Calculated properties

Crystal; Space group; expt.; Theory; μ_spin(Mn) [μ_B]
CuAu-I-type MnPt; -; ordered moment 4.3 μB (powder, for Mn, 295 K, neutron diffraction); r2SCAN; 4.10
wolframite-type MnMoO4; P2/c; -; PBEsol; 3.57